DFT results

CdI2-type SiS2 [P-3m1] | rVV10 | ΔHf -0.62 eV per atom [expt.: SiS2 (Ibam): formation enthalpy = -250 kJ/mol (298 K, thermochemical tables)]
tetragonal Sr2AgZn [P4/mmm, No. 123] | DFT-r2SCAN | ΔHf -0.19 eV per atom